DFT results

When In vacancy in CuInHfS4 (space group Imma) is calculated with HSE06 (remark: further charges may be stable), the (-1/+1) CTL above the VBM is 0.56 eV, the (-1/+1) CTL below the CBM is 0.74 eV, the (-3/-1) CTL above the VBM is 0.60 eV and the (-3/-1) CTL below the CBM is 0.70 eV.

When ScSn (space group Cmcm) is calculated with r2SCAN, the lowest zone-centre optic mode frequency (negative when imaginary) is 71.97 cm⁻¹, the λe-ph is 0.308 and the electronic mean free path ℓ at 300 K is 7.598 nm.

When Zr2Ru (space group P4/mmm) is calculated with r2SCAN (remark: metallic, and in good metals electrons carry most of the heat), the bulk modulus divided by modulus of rigidity is 2.03, the longitudinal wave velocity is 5.33 km/s, the transverse speed of sound is 2.91 km/s, the vm is 3.24 km/s, the TD is 361 K and the minimum lattice thermal conductivity is 0.87 W/(m·K).

We ran r²SCAN+SOC on Ti4PtZn (space group Cmmm) and found that its mean density of states in a window of roughly ±0.2 eV centred on EF is 0.800 states/eV per atom.

When the (100) surface plane of Mg3PdO2(BO3)2 (space group C2/m) (terminated by O over Mg, O and B, from the bulk band edges) is calculated with r2SCAN, the surface ionisation energy is 6.82 eV.

We ran r²SCAN+rVV10 on Ca5As4 (space group Cmce) and found that its C11 is 104 GPa, its C12 is 22.8 GPa, its C13 is 23.7 GPa, its C22 is 106 GPa, its C23 is 30.3 GPa and its C33 is 103 GPa.

When Na3ScTi2Se6 (space group C2/m) is calculated with r²SCAN shifted to the HSE06 gap, the calculated absorption threshold measured from the band-gap energy is 0.17 eV, the absorption threshold for vertical transitions at α = 10 μm⁻¹ is 2.05 eV, the direct optical absorption coefficient α at λ = 589 nm is 21 per μm and the ideal solar cell efficiency η (thickness L = 0.5 μm, direct absorption) is 23.3 %.

When a film of HfO2(010) (Pbca) on rhombohedral TeO3(01-12) is calculated with r²SCAN+rVV10, the ideal work of separation (W_sep) is 2.94 J/m², the closest atomic contact across the interface is 1.90 Å and the interface dipole Δ is -1.58 eV.

When NiInNbSe3 (space group P21/m) is calculated with HSE06, the calculated E_gap is 0.06 eV.

When Sr3Cu4Al2 (space group C2/m) is calculated with PBEsol, the mean density of states in a window of roughly ±0.4 eV centred on EF is 0.514 states/eV per atom.

We ran r2SCAN on Cs3Tl(SeO3)2 (space group P-3m1) and found that its ΔHf is -1.42 eV atom⁻¹.

When CuZnF6 (space group R-3) (at 300 K) is calculated with r2SCAN, the size of cubic forces relative to harmonic forces in per cent for classical thermal motion is 21, the four-phonon share of heat-carrying phonon scattering in per cent is 8 and the off-diagonal contribution to lattice thermal conductivity in percent is 7.

We ran r2SCAN on YRh4Ga3 (space group R-3m) and found that its real permittivity ε′ at 633 nm is 3.4 and its imaginary permittivity ε″ at 633 nm is 22.

When Cu9SbAs2S12 (space group I-42m) is calculated with HSE06+SOC, the mh* in the heaviest direction is 0.71 mₑ, the hole density-of-states effective mass is 1.3 mₑ and the effective density of states for holes at T = 300 K is 3.9e+19 cm⁻³.

When TaPt6Sn (space group P4/mmm) is calculated with PBEsol, the average volume per atom is 15.8 A^3/atom.

When Cs2PrSmSe4 (space group P2/m) is calculated with r²SCAN+rVV10, the mean Bader basin volume V_Bader of Cs is 38.0 Å³, the mean Bader basin volume V_Bader of Pr is 20.9 Å³, the mean Bader basin volume V_Bader of Sm is 19.1 Å³ and the mean Bader basin volume V_Bader of Se is 39.0 Å³.

When Li8HgAl2 (space group R-3m) is calculated with r2SCAN, the average Bader charge of Li is 0.84 e, the average Bader charge of Hg is -2.36 e and the average Bader charge of Al is -2.18 e.

We ran r2SCAN on AlB2-type chromium diboride (+3% biaxial strain in the (0001) plane) and found that its mean density of states in a window of roughly ±0.2 eV centred on EF is 0.333 states/eV per atom, its average electron speed at the Fermi level is 4.024 10⁵ m/s, its spin polarization near EF is 50.96 % and its maximum spin magnetic moment on a single atom is 2.248 μB. As measured, unstrained CrB2 (hexagonal C32 (AlB2-type), P6/mmm) has an ordered moment of 0.5 μB (single crystal, for Cr, neutron scattering).

When MnTiGeO5 (space group P-1) is calculated with HSE06, on the structure from r²SCAN+U, the electronic contribution to the dielectric constant is 4.14.

When Y2Pt3Zn (space group Fmmm) is calculated with r2SCAN, the plasma energy is 3.72 eV, the rms electron group velocity at EF is 4.06 ×10⁵ m/s, the λ × ρ0 is 16.4 ×10⁻¹⁶ Ω m², the minimum plasma energy ħω_p is 3.36 eV, the highest plasma frequency ωp in any direction is 4.17 eV and the ρλ product along the best axis is 12.8 ×10⁻¹⁶ Ω m².

When SnVI4 (space group C2/m) is calculated with r²SCAN+SOC, the orbital moment μL of V for spins parallel to [0.46 0 1] is 0.024 μB and the orbital magnetic moment of vanadium with spins along the b axis is 0.018 μB.

When Nb2FePtSn2 (space group I-42d) (+1.5% biaxial strain in the (100) plane) is calculated with r²SCANh, the average volume per atom is 19.0 A^3/atom.

When Cr2MnGa (space group Imm2) is calculated with r2SCAN, the nearest-neighbour Cr–Cr distance is 2.59 Å, the distance between the nearest chromium and manganese atoms is 2.60 Å and the distance between the nearest chromium and gallium atoms is 2.64 Å.

When Hg2PbGeP4 (space group I-4) is calculated with SCAN0, the average volume per atom is 23.7 A^3/atom.

When Rb2Cu2ThSe4 (space group C2/m) is calculated with r²SCAN+rVV10 shifted to the HSE06 gap, the calculated absorption threshold measured from the band-gap energy is 0.57 eV, the absorption threshold for vertical transitions at α = 10 μm⁻¹ is 3.16 eV, the direct optical absorption coefficient α at λ = 589 nm is 0.79 per μm and the ideal solar cell efficiency η (thickness L = 0.5 μm, direct absorption) is 15.4 %.

We ran r²SCAN shifted to the HSE06 gap+SOC on RbPb2P5O15 (space group Pc) and found that its long-wavelength refractive index is 1.72, its electronic contribution to the dielectric constant is 2.95, its index of refraction at 589 nm is 1.74, its static electronic birefringence is 0.012, its refractive-index anisotropy at 589 nm is 0.013 and its Abbe value is 44.

We ran PBEsol on LaPbO2Br (space group I4mm) and found that its compression modulus is 35 GPa.

When DyNiZn (space group P-62m) is calculated with r2SCAN, the zinc electric field gradient (Vzz) is 1.60 ×10²¹ V/m², the EFG asymmetry parameter η at the Zn site is 0.95, the size of the Zn NMR quadrupolar coupling CQ is 4.71 MHz and the highest Zn NQR frequency is 1.26 MHz.

We ran r²SCAN+U on FrCoTaO2F4 (space group C2) and found that its maximum spin moment within an atomic sphere is 2.61 μB and its min E(other magnetic orders) − min E(altermagnetic orders) is -0.7 meV per magnetic atom.

We ran r2SCAN on AgAlP2O7 (space group P21/c) and found that its slope of Eg versus pressure is 10.6 meV/GPa, its calculated band gap volume deformation potential is -1.17 eV, its calculated derivative of the smallest direct gap with respect to ln V is -1.38 eV and its bulk modulus (K) is 110 GPa.

We ran r²SCAN with HSE06 band edges on a vacancy on the O sublattice in SrZr4(PO4)6 (space group R-3) (site 18f at 0.0 0.18 0.09) and found that its 0–0 transition energy for hole capture starting from charge state -1 is 5.65 eV, its Franck–Condon shift for hole capture at charge -1 is 1.13 eV, its average phonon energy for hole capture in charge state -1 is 91 meV, its classical barrier for nonradiative hole capture in charge state -1 is 4.50 eV, its emission peak energy for radiative hole capture in charge state -1 is 4.52 eV and its 300 K emission peak width (FWHM) for capture of a VBM hole by the -1 charge state is 0.78 eV.

We ran HSE06+SOC on holes in alpha-strontium carbodiimide (space group Pnma) and found that its maximum S²σ/τ at 300 K for abs(S) ≥ 100 μV/K is 11 ×10¹⁰ W/(m K² s).